First-principles data

| formula | symmetry | case | theory | V/N [Å^3/atom] | measured |
|---|---|---|---|---|---|
| URhSb | F-43m | - | DFT-LDA | 22.2 | - |
| Ca3Al2N4 | C2/c | - | DFT (r2SCAN) | 13.2 | volume = 13.42 Å³/atom (293 K, diffraction) |
| RuGe | P63/mmc | started as wurtzite | DFT (PBEsol) | 18.2 | - |
| kyawthuite (BiSbO4) | C2/c | - | optB86b-vdW | 13.2 | volume = 12.86 Å³/atom (293 K, diffraction) |
| Sr2TiAlO6 | Fm-3m | - | DFT (PBEsol) | 11.3 | - |
| Nb5CrC5 | Cm | - | DFT (r2SCAN) | 11.9 | - |
| RbTaS2 | P6_3/mmc | - | r²SCAN+rVV10 | 20.6 | - |
| Sc3RhB7 | Cmcm | - | DFT (r2SCAN) | 10.2 | - |
| NbV2Al2 | C2/m | - | DFT (r2SCAN) | 15.2 | - |
| ScMgNi5 | P1 | - | DFT (r2SCAN) | 12.7 | - |
| InCr2VO6 | R3 | - | r²SCAN+U | 10.5 | - |
| Y6Pd5Pt | Cmmm | - | DFT (r2SCAN) | 21.4 | - |
| AgNCS | P2_1/m | - | rVV10 | 19.1 | AgNCS (C2/c): volume = 18.00 Å³/atom (293 K, diffraction) |
| L21 NbRu2Al | - | +1.5% (001) biaxial strain | rev-vdW-DF2 | 14.9 | unstrained NbRu2Al (Fm-3m): volume = 14.43 Å³/atom (diffraction) |
| MgIn2S4 (magnesium indium sulfide) | P6_3mc | - | rev-vdW-DF2 | 23.8 | MgIn2S4 (Fd-3m): volume = 21.80 Å³/atom (diffraction) |
| Nb8Ni | I4/mmm | - | DFT (r2SCAN) | 17.2 | - |